First-principles data

We ran PET-OMat-S (machine-learned potential) on Ta2NiO6 (space group #12) and found that its lowest zone-centre optic mode frequency (negative when imaginary) is -101.7 cm^-1.
We ran DFT (r2SCAN) on Fe2AlSi2 (space group P-3m1) and found that its formation energy is -0.11 eV/atom.
We ran DFT (r2SCAN) on wollastonite (CaSiO3) (space group #2) and found that its volume per atom is 13.2 A^3/atom. Experimentally, it has a volume of 12.56 Å³/atom (diffraction).
We ran DFT (r2SCAN) on Ti6Al2N (space group P-3m1) and found that its density of states at the Fermi energy is 0.39 per eV per atom.
When Cs2Cu3HfF12 (space group R-3m) is calculated with r2SCAN and HSE06, the high-frequency dielectric constant is 2.19, the ε_ionic is 8.64, the refr. index is 1.48, the refractive index anisotropy (Δn) is 0.048, the reflectivity below the band gap is 0.037 and the high-frequency polarizability α_∞ is 20.4 Å³ per formula unit.
When ZnNa2SiO4 (space group #7) is calculated with r2SCANh, the computed band gap is 4.81 eV.
We ran r2SCAN with HSE06 band edges on Rh on a CdZnTe2(001) substrate (remark: this method failed a lab check: a barrier's change between two contacts on one III–V crystal; this method failed a lab check: a barrier's change between two nitrides or other such compounds on Si or Ge) and found that its n-SBH is 0.888 eV and its p-SBH is 0.588 eV.
When the O_i defect in Ti4Lu2O11 (space group #15) is calculated with r2SCAN with HSE06 band edges (remark: further charges may be stable), the (4+/+) charge transition level above the VBM is 0.88 eV, the (4+/+) charge transition level below the CBM is 3.93 eV, the (+/0) charge transition level above the VBM is 1.14 eV, the (+/0) charge transition level below the CBM is 3.67 eV, the (0/2−) charge transition level above the VBM is 2.69 eV and the (0/2−) charge transition level below the CBM is 2.11 eV.
We ran DFT-PBEsol on FeAsF6 (space group R-3) (remark: not the ground state; doubtful: two programs disagree under PBEsol) and found that its volume per atom is 14.0 A^3/atom.
We ran hybrid DFT (HSE06) on TbYbS3 (space group Cmcm) (remark: 4f levels left out) and found that its computed smallest direct band-gap energy E_g,dir is 1.69 eV.
We ran DFT (r2SCAN) on TiCaSrO4 (space group #107) and found that its electron effective mass is 0.67 m₀.
We ran DD-RSH-CAM on the P_As[0] defect (site 2 of 3) in Al2Ga4P3As3 (space group #6) (supercell size: 24 atoms) and found that its computed largest energy gap near the Fermi level is 2.000 eV and its computed HOMO-LUMO energy gap ΔE_HL is 2.000 eV.
We ran DFT-PBEsol on Ru4RhAg (space group P-6m2) (remark: without LO-TO splitting) and found that its highest optical phonon frequency at Γ is 279 cm^-1.
When GaNbY (space group #129) is calculated with DFT (r2SCAN), the ε_2 at 0.5 eV excluding the intraband (Drude) term is 34, the ε_2 at 0.75 eV excluding the intraband (Drude) term is 24, the ε_2 at 1 eV excluding the intraband (Drude) term is 24, the ε_2 at 1.25 eV excluding the intraband (Drude) term is 33, the ε_2 at 1.5 eV excluding the intraband (Drude) term is 30 and the ε_2 at 2 eV excluding the intraband (Drude) term is 18.
We ran r2SCAN+rVV10 on Y4SiAsTe2 (space group P2/m) (remark: metallic, and in good metals electrons carry most of the heat) and found that its Pugh's ratio B/G is 1.53, its longitudinal sound velocity is 4.92 km/s, its transverse elastic wave velocity v_t is 2.91 km/s, its mean acoustic wave velocity is 3.22 km/s, its T_D is 320 K and its minimum lattice thermal conductivity κ_min is 0.67 W/mK.
We ran r2SCAN+rVV10 on a body-centered cubic W(110)/trigonal HfS2(0001) stack and found that its shortest distance across the interface is 2.42 Å and its interfacial dipole is -0.20 eV.
When IrSr (space group #194) is calculated with r2SCAN+rVV10, the plasma frequency is 3.17 eV, the rms band velocity at the Fermi level is 4.16 ×10⁵ m/s, the λ × ρ_0 is 22.0 ×10⁻¹⁶ Ω m², the lowest Drude plasma frequency is 0.99 eV, the maximum plasma frequency is 3.82 eV and the resistivity × MFP along the best axis is 15.2 ×10⁻¹⁶ Ω m².
When Al5Co2 (space group #194) is calculated with optB86b-vdW, the m_spin(Co) is 0.00 Bohr magnetons.
When AlMnF5 (space group #71) (biaxially strained by +2.4% in the (100) plane) is calculated with DFT-PBEsol, the lowest zone-centre optic mode frequency (negative when imaginary) is 83.82 cm^-1.
We ran DFT (r2SCAN) on Pd7Sc3Si4 (space group #12) and found that its crystal density is 7.44 g/cm3, its energy above the lowest-energy combination of other phases is 17 meV atom⁻¹, its cohesive energy per atom is 5.15 eV/atom and its density of states at the Fermi level is 0.47 per eV per atom.
We ran GAM on RbNbCl6 (space group R-3) (at 8 GPa) and found that its lowest zone-centre optic mode frequency (negative when imaginary) is 81.79 cm^-1, its ⟨ε_∞⟩ is 4.530, its isotropically averaged refractive index n(λ → ∞) is 2.128 and its optical birefringence (extraordinary minus ordinary) is -0.002.
We ran DFT (r2SCAN) on Sc6Ni16Al7 (space group Fm-3m) and found that its ε_2 at 0.5 eV excluding the intraband (Drude) term is 122, its ε_2 at 0.75 eV excluding the intraband (Drude) term is 47, its ε_2 at 1 eV excluding the intraband (Drude) term is 25, its ε_2 at 1.25 eV excluding the intraband (Drude) term is 23, its ε_2 at 1.5 eV excluding the intraband (Drude) term is 25 and its ε_2 at 2 eV excluding the intraband (Drude) term is 16.
We ran HSE06+D3 on C4H10NO5Re (space group Pca21) (at 1 GPa) and found that its computed minimum direct energy gap is 5.242 eV.
We ran DFT (r2SCAN) on Mn2CoAl (space group F-43m) and found that its reflectivity at 450 nm is 48 %, its reflectivity at 550 nm is 53 %, its reflectivity at 633 nm is 54 % and its reflectivity at 650 nm is 55 %.